First-principles data

Ge2SeTe (space group Cm); PBEsol; lowest optical phonon at the zone centre (negative if imaginary): 66.62 cm⁻¹
C10H10Br8N2Sn (space group P-1); r2SCAN+rVV10; volume: 15.9 Å³ per atom [expt.: volume = 16.66 Å³/atom (293 K, diffraction)]
ZrSnPo (space group P4/nmm); r2SCAN+rVV10; nearest neighbours (Sn–Sn): 2.93 Å; nearest neighbours (Zr–Sn): 3.08 Å; nearest neighbours (Zr–Po): 3.13 Å
Ba4FeTaO8 (space group Cmmm), at 300 K; r2SCAN+U; lattice thermal conductivity within one 100 nm grain (a): 3.6 W/(m K); lattice thermal conductivity within one 100 nm grain (b): 2.1 W/(m K); lattice thermal conductivity within one 100 nm grain (c): 3.4 W/(m K)
La3Ir2Si3 (space group Cmcm), recoil-free γ-ray resonance absorption by iridium-193; r2SCAN; isomer shift against Ir metal (Ir): 1.04 mm/s
Sc2AlN3 (space group P3m1), ISPIN = 1; r2SCAN; density: 3.95 g/cm³; cohesive energy: 6.25 eV/atom; states at Fermi level: 0.134 per eV per atom
ZrPtGe (space group Pnma), (001) slab, 11.5-Å-thick slab; r2SCAN; work function: 4.04 eV
MgIn2N2 (space group R-3m), iron interstitial; r2SCAN, against HSE06's band edges; defect's deepest level, from the nearer band edge: 0.21 eV
Ti3Mo2Pt (space group Cmmm), (010) surface, 6.6 Å film; MS-PBEl (remark: doubtful: it includes the strain energy of another functional's geometry); surface energy: 2.26 J/m²
Ag6Ga (space group R-3m); r2SCAN; interband ε2 (3 eV): 5.5; interband ε2 (5 eV): 3.7
Bi2ZnB2O7 (space group Pba2), on the r2SCAN structure; LC-ωPBE; calculated least direct gap: 8.94 eV
Tl2MnCl4 (space group P21/m); r2SCAN+U+rVV10; electron mass (along b): 0.54 m_e; electron mass (at 17° from [10−1]): 0.61 m_e; electron mass (at 2° from [101]): 0.80 m_e
LaAu (space group Pnma), (101) slab; r2SCAN; surface energy: 0.92 J/m²
V2MoO8 (space group C2/m); r2SCAN shifted to the HSE06 gap; refractive index at long wavelengths: 2.68; electronic permittivity: 7.18; refractive index at 589 nm: 3.04; birefringence at long wavelengths: 0.121; birefringence at 589 nm: 0.248; onset of direct absorption at 1 per μm: 1.87 eV
Ge3Sb2O9 (space group P63/m), inner-shell 1s electrons of O atoms; HSE06; binding energy from the valence band top: 528.38 eV
Ti6NbIr5 (space group Cmmm); r2SCAN; states at the Fermi level: 0.49 per eV per atom